Calculated properties

[r2SCAN] Ba4PtPd2 (space group I-42d, #122): unit-cell parameter a = 9.761 Å, length of lattice vector c = 9.767 Å
[HSE06+D3] Ba2CoWO6 (space group Fm-3m): unit-cell parameter a = 8.030 Å; vs measured: a = 8.106 Å (cubic double perovskite, rock-salt ordered, 300 K, neutron powder diffraction)
[r2SCAN] Mg2Cd3S3Se2 (space group Cm, #8), nitrogen at the sulfur position (NS) (next to 1 Cd and 3 Mg), 1/9 substitution: unit-cell parameter a = 7.094 Å, unit-cell parameter b = 4.098 Å, length of lattice vector c = 17.19 Å, mean distance between the dopant and its 4 nearest neighbours = 2.103 Å, relative change in volume per atom = -3.561 %
[r2SCAN] H2CuFe2As2O10 (space group P-1), Sb substituting for As, 1 in 4 (remark: not the ground state): unit-cell parameter a = 5.197 Å, unit-cell parameter b = 5.315 Å, length of lattice vector c = 7.598 Å, mean distance between the dopant and its 4 nearest neighbours = 1.871 Å, relative change in volume per atom = 2.273 %